DFT results

With r²SCAN+D4, we obtain for vanadium(II) sulfide (VS) (space group Cmcm) a magnetization M of 0.00 μ_B/atom. With PET-OMAD-S (machine-learned potential), we obtain for 2H-copper(I) gallium oxide (space group P6_3/mmc) a VRH shear modulus G of 55.49 GPa, a Young's modulus E in the Hill approximation of 149.4 GPa, an elastic constant C11 of 234.6 GPa, an elastic constant C12 of 87.87 GPa, an elastic constant C13 of 102.4 GPa and an elastic constant C33 of 487.1 GPa. Calculations on HfZr2C3 (space group I4/mmm) with GGA-PBEsol yield a D(E) averaged from about 0.2 eV below to about 0.2 eV above EF of 0.141 states/eV per atom, a VRH shear modulus G of 176.7 GPa, a Young's modulus E in the Hill approximation of 426.4 GPa, an elastic constant C11 of 471.0 GPa, an elastic constant C12 of 148.4 GPa and an elastic constant C13 of 106.5 GPa. Calculations on Ni2Ga3 (space group P-3m1) with PET-OMat-S (machine-learned potential) yield an enthalpy of formation of -0.40 eV atom⁻¹. With r²SCAN, we obtain for C14 CaMg2 an enthalpy of formation of -0.13 eV atom⁻¹. Experiment gives it a formation enthalpy of -40.2 kJ/mol (Laves phase, 298 K, Sn solution calorimetry). With r²SCAN with spin-orbit coupling, we obtain for Sb4Te3Se3 (space group Cm) a r²SCAN spin-splitting energy ΔE at the VBM of 21 meV, a Rashba parameter at the VBM (r2SCAN) of 1.38 eV Å, a r²SCAN VB-edge uniaxial spin fraction of 76 %, an overall weight of one spin axis in the VB-edge spin texture with the r2SCAN meta-GGA of 75 % and a r2SCAN spin splitting at the conduction band minimum of 49 meV. Calculations on ScReC2 (space group P63/mmc) with a learned potential, quasi-harmonic to first order, on a structure that the potential relaxed and DFT didn't yield an average linear thermal expansion coefficient at 300 K (machine-learning potential) of 4.4 10⁻⁶/K, a mean αL (ML potential, 300–1000 K) of 5.7 10⁻⁶/K, a MLIP-predicted mode-averaged Gruneisen parameter at T = 300 K of 1.43, a MLIP-predicted isochoric thermal pressure coefficient at 300 K of 3.78 MPa/K, a linear thermal expansion coefficient along the a axis at 300 K from a machine-learning potential of 4.2 10⁻⁶/K and a linear thermal expansion coefficient along the b axis at 300 K from a machine-learned potential of 4.2 10⁻⁶/K. Calculations on Cs2KNiF6 (space group I4/mmm) with r²SCAN+U yield an atomic volume of 17.8 A^3/atom. Calculations on LuCuSnS3 (space group Cmcm) with r²SCAN yield a magnetization M of 0.00 μ_B/atom. With r²SCAN, we obtain for Mo3Ir4Sn8 (space group P-3m1) (remark: the magnetic order is undecided) a maximum atomic magnetic moment μ_max of 0.76 μB, a magnetization of 0.06 T and a modulus of the electron spin polarization P(EF) of 21 %. With r²SCAN+rVV10, we obtain for La2ThC2 (space group P-3m1) an atomic volume of 24.5 A^3/atom. Calculations on MnCoGa2 (space group I4/mmm) with GGA-PBE yield a density of 8.17 g/cc, a ΔE vs. competing phases of 71 meV/atom, an atomisation energy per atom of 3.67 eV atom⁻¹ and a density of states at the Fermi level of 0.79 per eV per atom. With GGA-PBE, we obtain for Hf2NbN3 (space group P-3m1) (remark: doubtful: it includes the strain energy of another functional's geometry) an enthalpy of formation of -1.60 eV atom⁻¹. Calculations on zinc-doped GaSb with a dopant concentration of 10^19.51 cm⁻³, annealed at 400 °C after growth at 400 °C, an anion share of 0.65 and a hydrogen partial pressure of 10^−1 bar with HSE (33% exact exchange) defect energies in mass action yield a log₁₀ of the valence-band hole concentration in cm⁻³ of 19.51, a base-10 logarithm of the compensating charge per cubic centimeter of 12.89, a log₁₀ solid solubility (cm⁻³) of 20.28 and a μ − μ_sat of -0.320 eV. Calculations on NaMnVO4 (space group R-3) with r²SCAN+U yield a maximum atomic magnetic moment μ_max of 4.15 μB, a magnetization of 0.00 T and an energy by which FM order is favored over the best competing order of -58.7 meV per magnetic atom. With r²SCAN, we obtain for SrNpN3 (space group Pm-3m) a density of 8.29 g/cc, a ΔE vs. competing phases of 57 meV/atom and an atomisation energy per atom of 5.22 eV atom⁻¹. Calculations on double perovskite Ba2CoMoO6 with r²SCAN yield an atomic volume of 13.2 A^3/atom. In the lab, Ba2CoMoO6 (Fm-3m) shows a volume of 13.22 Å³/atom (diffraction). With r²SCAN, we obtain for hcp elemental cadmium a D(E) averaged from about 0.2 eV below to about 0.2 eV above EF of 0.196 states/eV per atom. Calculations on MgTaNbO6 (space group P-42_1m) with GGA-PBEsol yield an enthalpy of formation of -2.89 eV atom⁻¹. Calculations on UOs2Si2 (space group I4/mmm) with the free ion's multiplets yield a μ_eff (free f ion, 300 K) of 3.7 μB. With PET-OMAD-S (machine-learned potential), we obtain for HfPd2 (space group I4/mmm) a minimum optical phonon frequency ω_min at the Γ point (imaginary modes negative) of 130.4 cm⁻¹. With HSE06 with charged-cell correction, we obtain for WSe2 doped to 10^20.65 cm⁻³ with niobium and grown at 1100 °C with the anion chemical potential a fraction 0.5 of the way from the anion-poor to the anion-rich limit an acceptor ionization energy of 0.139 eV. Calculations on a neutral Y-on-Sc antisite in YScIn2N4 (space group R-3m) (32-atom supercell, referenced to the pure elements) with AM05 (remark: doubtful: it includes the strain energy of another functional's geometry) yield a ΔEf of 0.00 eV. Calculations on BaSc2S4 (space group R-3m) with GGA-PBE yield a magnetization M of 0.00 μ_B/atom.